formula, symmetry, system, method, mean atomic volume [Å³/atom], experimental value
MgLa2SnO6, R-3, -, r2SCAN+D3(BJ)-ATM, 12.8, -
Ni4Rh3Zn, I4/mmm, -, r2SCAN, 12.3, -
M-fergusonite LuNbO4, -, +3% isotropic strain within the (001) plane, MACE-MPA-0 (machine-learned potential), 12.5, -
InMoO4F, C2/m, at 1.5 GPa, PET-OMAD-S (machine-learned potential), 15.8, -
NiPdSi2O8, Imm2, -, PET-MAD-S 1.6 (machine-learned potential), 8.7, -
Cs3Zn(NO3)I4, Pnma, -, r2SCAN+rVV10, 33.6, volume 34.93 Å³/atom (diffraction)
La3Pd6Cu2, Im-3m, -, r2SCAN, 20.0, -
ScZrFe4, F-43m, -, r2SCAN, 14.7, -